Simulation summary

PBE predicts that LaPdBi (space group F-43m) has an orientation-averaged shear modulus G of 31.9 GPa, an isotropic Young's modulus of 83.2 GPa, an effective isotropic Poisson ratio of 0.302, a C11 of 122 GPa, a C12 of 44.0 GPa and a C13 of 44.0 GPa. In the lab, it shows a Young's modulus of 83 GPa (half-Heusler, polycrystal, spark plasma sintered, PEM).
LAK gives zinc-blende AlP (space group F-43m) an orientation-averaged shear modulus G of 56.6 GPa, an isotropic Young's modulus of 140 GPa, an effective isotropic Poisson ratio of 0.241, a C11 of 143 GPa, a C12 of 64.2 GPa and a C13 of 64.2 GPa.
MS2 gives Rh (space group Fm-3m) an orientation-averaged shear modulus G of 175 GPa, an isotropic Young's modulus of 439 GPa, an effective isotropic Poisson ratio of 0.254, a C11 of 474 GPa, a C12 of 208 GPa and a C13 of 208 GPa. In experiments on Rh (Fm-3m), the shear modulus is 154.2 GPa (single crystal, Voigt average of elastic constants measured at room temperature), the Young's modulus is 372 GPa (298 K), the Poisson's ratio is 0.27, the C11 is 413 GPa (fcc, 300 K) and the C12 is 194 GPa (fcc, 300 K).
rVV10 gives rhombohedral arsenic an orientation-averaged shear modulus G of 23.6 GPa, an isotropic Young's modulus of 59.5 GPa, an effective isotropic Poisson ratio of 0.262, a C11 of 113 GPa, a C12 of 39.7 GPa and a C13 of 30.0 GPa. Experiment gives it a Young's modulus of 75.8 GPa, a C11 of 123.6 GPa (295 K, quoted from Pace et al.), a C12 of 30.3 GPa (trigonal, single crystal, 298 K) and a C13 of 62.3 GPa (295 K, quoted from Pace et al.).
PBE+D3 gives vanadium aluminum carbide MAX phase (space group P63/mmc) an orientation-averaged shear modulus G of 144 GPa, an isotropic Young's modulus of 344 GPa, an effective isotropic Poisson ratio of 0.196, a C11 of 361 GPa, a C12 of 82.9 GPa and a C13 of 114 GPa. As measured, it has a shear modulus of 116 GPa, a Young's modulus of 235 GPa and a Poisson's ratio of 0.2 (211 MAX phase).
PBE0 predicts that C15 yttrium dialuminide has an orientation-averaged shear modulus G of 73.4 GPa, an isotropic Young's modulus of 171 GPa, an effective isotropic Poisson ratio of 0.168, a C11 of 193 GPa, a C12 of 32.3 GPa and a C13 of 32.3 GPa. In the lab, it shows a C11 of 171 GPa.
PBE+D3 gives PrRu4P12 (space group Im-3) an orientation-averaged shear modulus G of 106 GPa, an isotropic Young's modulus of 264 GPa, an effective isotropic Poisson ratio of 0.252, a C11 of 316 GPa, a C12 of 108 GPa and a C13 of 108 GPa.
r2SCAN predicts that rutile nickel fluoride has an orientation-averaged shear modulus G of 45.6 GPa, an isotropic Young's modulus of 122 GPa, an effective isotropic Poisson ratio of 0.342, a C11 of 153 GPa, a C13 of 98.3 GPa and a C33 of 230 GPa. In experiments on it, the shear modulus is 45.9 GPa (rutile, 300 K, Hill average from single-crystal elastic constants, ultrasonic pulse), the Poisson's ratio is 0.331 (rutile, 300 K, Hill average from single-crystal elastic constants, ultrasonic pulse), the C11 is 145 GPa (300 K, ultrasonic pulse superposition), the C13 is 90.9 GPa (300 K, ultrasonic pulse superposition) and the C33 is 220.8 GPa (300 K, ultrasonic pulse superposition).